Values from experiment

[experimental] CoSb (hexagonal, P63/mmc, Z = 2, X-ray powder diffraction): unit cell volume = 68.11 Å³
[experimental] Zn2GeO4 (R-3, R-3, hexagonal axes, 126 atoms per cell): unit cell volume = 1650 Å³
[experimental] YbPd3 (Pm-3m, 4 atoms per cell, diffraction): unit cell volume = 66.63 Å³
[experimental] Zr2Co (CuAl2 type, I4/mcm, Z = 4, single crystal, single-crystal X-ray diffraction): unit cell volume = 221.4 Å³
[experimental] NiH14SO11 (P212121, 108 atoms per cell, diffraction): unit cell volume = 975.7 Å³
[experimental] C2H5O2N (P31, Z = 3, 173 K, diffraction): unit cell volume = 234.1 Å³
[experimental] Cl (Cmce, 8 atoms per cell, 100 K, diffraction): unit cell volume = 226.8 Å³
[experimental] ThO2 (Fm-3m, Z = 4, diffraction): unit cell volume = 174.9 Å³
[experimental] NiFe2O4 (spinel, Fd-3m, 56 atoms per cell): unit cell volume = 582.9 Å³
[experimental] Ba2NaCu3S5 (C2/m, 44 atoms per cell, 293 K, diffraction): unit cell volume = 939.2 Å³
[experimental] CePdP (P63/mmc, 6 atoms per cell): unit cell volume = 122.2 Å³
[experimental] RhS2 (pyrite, Pa-3, Z = 4): unit cell volume = 173.2 Å³
[experimental] Rb (bcc, Im-3m, 2 atoms per cell): unit cell volume = 178.5 Å³
[experimental] Be (hexagonal close packing, P63/mmc, 2 atoms per cell): unit cell volume = 16.07 Å³
[experimental] Ba3SmRu2O9 (6H perovskite, P63/mmc, 30 atoms per cell): unit cell volume = 445.4 Å³
[experimental] LuFeO3 (orthorhombic perovskite, Pnma, 20 atoms per cell, Pbnm setting, powder XRD): unit cell volume = 219.1 Å³